{"formula": "CsCl-type RhIn", "sg": "Pm-3m", "case": "-1.5% biaxial strain in the (001) plane", "xc": "SG4", "cell volume per atom [Å^3/atom]": 16.3, "experiment": "unstrained RhIn (Pm-3m): volume = 16.32 Å³/atom (diffraction)"}
{"formula": "Hg3SSe2", "sg": "P3m1", "xc": "DFT-LDA", "cell volume per atom [Å^3/atom]": 26.9}
{"formula": "C5H9Cl4FeN2", "sg": "P21", "xc": "r2SCAN+rVV10", "cell volume per atom [Å^3/atom]": 13.0, "experiment": "volume = 14.27 Å³/atom (300 K, diffraction)"}
{"formula": "AlBP2", "sg": "P3m1", "case": "3 GPa", "xc": "HSE12", "cell volume per atom [Å^3/atom]": 15.4}
{"formula": "Mg5SiSb2", "sg": "I-4m2", "xc": "r2SCAN meta-GGA", "cell volume per atom [Å^3/atom]": 26.2}
{"formula": "Cu3NiS4", "sg": "I-42m", "xc": "r2SCAN meta-GGA", "cell volume per atom [Å^3/atom]": 17.1}
{"formula": "B6C6LiMgNa2", "sg": "P312", "xc": "DFT (PBEsol)", "cell volume per atom [Å^3/atom]": 9.6}
{"formula": "GaN2Sc", "sg": "Cm", "case": "uniaxial strain ε = +2% along [010]", "xc": "HSE06 hybrid DFT", "cell volume per atom [Å^3/atom]": 12.5}